{"formula": "CdNbPt2", "sg": "No. 123", "xc": "vdW-DF-C09", "volume [Å³ per atom]": 16}
{"formula": "B2 PdIn", "xc": "r2SCAN+D4", "volume [Å³ per atom]": 17}
{"formula": "C27H34N6RuSi3", "sg": "No. 146", "xc": "r2SCAN+rVV10", "volume [Å³ per atom]": 10}
{"formula": "CsCu3O2", "sg": "No. 164", "experiment": "volume 21.65 Å³/atom (diffraction)", "xc": "HSE", "volume [Å³ per atom]": 23}
{"formula": "YMg3AsP2", "sg": "No. 11", "xc": "r2SCAN+rVV10", "volume [Å³ per atom]": 21}
{"formula": "hcp Tc", "sg": "P63/mmc", "experiment": "volume 14.30 Å³/atom (diffraction)", "xc": "r²SCAN", "volume [Å³ per atom]": 14}
{"formula": "CdZnO2", "sg": "P-4m2", "xc": "DFT-LDA", "volume [Å³ per atom]": 13}
{"formula": "AlNO4", "sg": "No. 82", "xc": "GGA-PBEsol", "volume [Å³ per atom]": 11}
{"formula": "Hg7S2Se2Te3", "sg": "No. 160", "xc": "SG4", "volume [Å³ per atom]": 30}
{"formula": "AgTlSnCl5F", "sg": "No. 1", "xc": "DFT-LDA", "volume [Å³ per atom]": 24}
{"formula": "La6OsPt2Cl3", "sg": "No. 12", "xc": "r2SCAN+rVV10", "volume [Å³ per atom]": 28}
{"formula": "Ti3Mo2", "sg": "No. 166", "xc": "r2SCAN+SOC", "volume [Å³ per atom]": 16}
{"formula": "CuRhTe4", "sg": "No. 10", "xc": "r2SCAN+rVV10", "volume [Å³ per atom]": 25}
{"formula": "ScNiGa5", "sg": "No. 123", "xc": "MS1", "volume [Å³ per atom]": 16}
{"formula": "Ni3Zn2Al", "sg": "No. 123", "xc": "r²SCAN", "volume [Å³ per atom]": 12}
{"formula": "Hg0.371Cd0.629Te", "sg": "No. 216", "case": "randomly mixed alloy", "xc": "r2SCAN+rVV10", "volume [Å³ per atom]": 35}